AlB₂N₃ (I-4m2), +1.6% equibiaxial strain in (001)
functional: DFT (PBEsol)
elastic constant C13: 164.5 GPa
elastic constant C33: 553.9 GPa
elastic constant C44: 240.8 GPa
energy relative to the unstrained cell: 6.759 meV/atom
mean in-plane stress, positive in tension: 9.200 GPa
Poisson's ratio (Hill average): 0.190

NbMo₃ (P4/mmm)
functional: DFT (PBEsol)
elastic constant C13: 153.5 GPa
elastic constant C33: 460.4 GPa
elastic constant C44: 90.66 GPa
Drude plasma energy (mean over directions): 7.748 eV
Drude plasma energy (in the basal plane): 7.769 eV
Drude plasma energy (along c): 7.705 eV

HfTiB2 (P4/mmm)
functional: DFT (PBEsol)
elastic constant C13: 56.27 GPa
elastic constant C33: 421.5 GPa
elastic constant C44: 53.72 GPa
Drude plasma energy (mean over directions): 6.917 eV
Drude plasma energy (in the basal plane): 6.882 eV
Drude plasma energy (along c): 6.986 eV

NbC (P-6m2)
functional: DFT-LDA
elastic constant C13: 150.6 GPa
elastic constant C33: 746.9 GPa
elastic constant C44: 47.78 GPa
Poisson's ratio (Hill average): 0.337
longitudinal speed of sound in a polycrystal: 7.545 km/s
transverse speed of sound in a polycrystal: 3.742 km/s
observed: NbC (fcc, Fm-3m): Poisson's ratio 0.21

ScB₂ (P6/mmm), constrained to the YB₂ lattice
functional: DFT-LDA
elastic constant C13: -5.71 GPa
elastic constant C33: 217.1 GPa
elastic constant C44: 106.7 GPa
Poisson's ratio (Hill average): 0.026
longitudinal speed of sound in a polycrystal: 9.204 km/s
transverse speed of sound in a polycrystal: 6.420 km/s

hcp Sc
functional: r2SCAN meta-GGA
elastic constant C13: 28.62 GPa
elastic constant C33: 96.82 GPa
elastic constant C44: 24.54 GPa
Drude plasma energy (mean over directions): 3.785 eV
Drude plasma energy (in the basal plane): 3.068 eV
Drude plasma energy (along c): 4.914 eV
observed: C13 29.4 GPa (α, close-packed hexagonal, single crystal, 300 K), C33 107 GPa (single crystal), C44 27.7 GPa (295 K, measured values compiled by Hearmon)

TaIrCo₂ (P4/mmm)
functional: DFT (PBEsol)
elastic constant C13: 204.5 GPa
elastic constant C33: 440.7 GPa
elastic constant C44: 204.8 GPa
Poisson's ratio (Hill average): 0.268
longitudinal speed of sound in a polycrystal: 5.676 km/s
transverse speed of sound in a polycrystal: 3.196 km/s

CsYTe2 (R-3m)
functional: DFT-LDA
elastic constant C13: 23.09 GPa
elastic constant C33: 62.68 GPa
elastic constant C44: 23.82 GPa
Poisson's ratio (Hill average): 0.261
longitudinal speed of sound in a polycrystal: 3.271 km/s
transverse speed of sound in a polycrystal: 1.862 km/s

ordered AlP₀.₂₅As₀.₇₅ (I-42m)
functional: DFT (PBEsol)
elastic constant C13: 57.37 GPa
elastic constant C33: 112.5 GPa
elastic constant C44: 53.23 GPa
Poisson's ratio (Hill average): 0.271
Vickers hardness (empirical estimate): 6.176 GPa
longitudinal speed of sound in a polycrystal: 6.201 km/s

AlB2-type LuB₂ (P6/mmm)
functional: r2SCAN meta-GGA
remark: doubtful
elastic constant C13: 76.34 GPa

WAlN₂ (P3m1)
functional: DFT (PBEsol)
elastic constant C13: 160.2 GPa
elastic constant C33: 577.8 GPa
elastic constant C44: 70.72 GPa
Drude plasma energy (mean over directions): 3.466 eV
Drude plasma energy (in the basal plane): 3.223 eV
Drude plasma energy (along c): 3.907 eV

ordered Mg₀.₅Hg₀.₅S (P-4m2), -3% [001] uniaxial strain
functional: DFT (PBEsol)
elastic constant C13: 52.48 GPa
elastic constant C33: 59.46 GPa
elastic constant C44: 23.72 GPa
energy relative to the unstrained cell: 1.483 meV/atom
Poisson's ratio (Hill average): 0.373
longitudinal speed of sound in a polycrystal: 3.978 km/s

TiTaAl2 (I4/mmm)
functional: DFT (PBEsol)
elastic constant C13: 106.3 GPa
elastic constant C33: 210.8 GPa
elastic constant C44: 127.1 GPa
Drude plasma energy (mean over directions): 4.987 eV
Drude plasma energy (in the basal plane): 4.906 eV
Drude plasma energy (along c): 5.145 eV

TiAgCuRu (P4mm)
functional: DFT (PBEsol)
elastic constant C13: 121.0 GPa
elastic constant C33: 248.3 GPa
elastic constant C44: 70.18 GPa
Drude plasma energy (mean over directions): 3.315 eV
Drude plasma energy (in the basal plane): 3.120 eV
Drude plasma energy (along c): 3.674 eV

InAl₂P₂As (P3m1)
functional: DFT (PBEsol)
elastic constant C13: 40.96 GPa
elastic constant C33: 143.5 GPa
elastic constant C44: 33.87 GPa
Poisson's ratio (Hill average): 0.280
Vickers hardness (empirical estimate): 5.812 GPa
longitudinal speed of sound in a polycrystal: 5.832 km/s

TiNbN2 (P-6m2)
functional: DFT (PBEsol)
elastic constant C13: 116.9 GPa
elastic constant C33: 792.3 GPa
elastic constant C44: 147.0 GPa
Drude plasma energy (mean over directions): 3.483 eV
Drude plasma energy (in the basal plane): 3.806 eV
Drude plasma energy (along c): 2.724 eV
observed: Ti0.5Nb0.5N (alloy, Fm-3m): plasma energy 8.67 eV (film, ellipsometry)

TaVC₂ (P-3m1)
functional: r2SCAN meta-GGA
elastic constant C13: 188.8 GPa
elastic constant C33: 675.4 GPa
elastic constant C44: 162.7 GPa
Drude plasma energy (mean over directions): 4.377 eV
Drude plasma energy (in the basal plane): 3.917 eV
Drude plasma energy (along c): 5.176 eV

tetragonal GeO₂
functional: DFT (PBEsol)
elastic constant C13: 166.9 GPa
elastic constant C33: 533.6 GPa
elastic constant C44: 142.3 GPa
Poisson's ratio (Hill average): 0.258
longitudinal speed of sound in a polycrystal: 8.153 km/s
transverse speed of sound in a polycrystal: 4.659 km/s
observed: C13 187.4 GPa (single crystal, ultrasonics), C33 599.4 GPa (single crystal, ultrasonics), C44 161.5 GPa (rutile structure, 298 K), Poisson's ratio 0.256 (rutile, 293 K, Hill average of single-crystal elastic constants, ultrasonic pulse), longitudinal speed of sound 8.56 km/s (rutile, 298 K), transverse speed of sound 4.9 km/s (rutile, 298 K)

HfMoSi (P3m1)
functional: DFT (PBEsol)
elastic constant C13: 136.3 GPa
elastic constant C33: 246.2 GPa
elastic constant C44: 80.06 GPa
Drude plasma energy (mean over directions): 4.246 eV
Drude plasma energy (in the basal plane): 4.550 eV
Drude plasma energy (along c): 3.561 eV

IrCuAl (P3m1)
functional: DFT (PBEsol)
elastic constant C13: 119.3 GPa
elastic constant C33: 357.9 GPa
elastic constant C44: 62.66 GPa
Drude plasma energy (mean over directions): 5.614 eV
Drude plasma energy (in the basal plane): 5.902 eV
Drude plasma energy (along c): 4.989 eV

Y₂ScAlO₆ (P-6m2)
functional: DFT (PBEsol)
elastic constant C13: 126.5 GPa
elastic constant C33: 253.3 GPa
elastic constant C44: 99.66 GPa
Poisson's ratio (Hill average): 0.305
longitudinal speed of sound in a polycrystal: 7.723 km/s
transverse speed of sound in a polycrystal: 4.090 km/s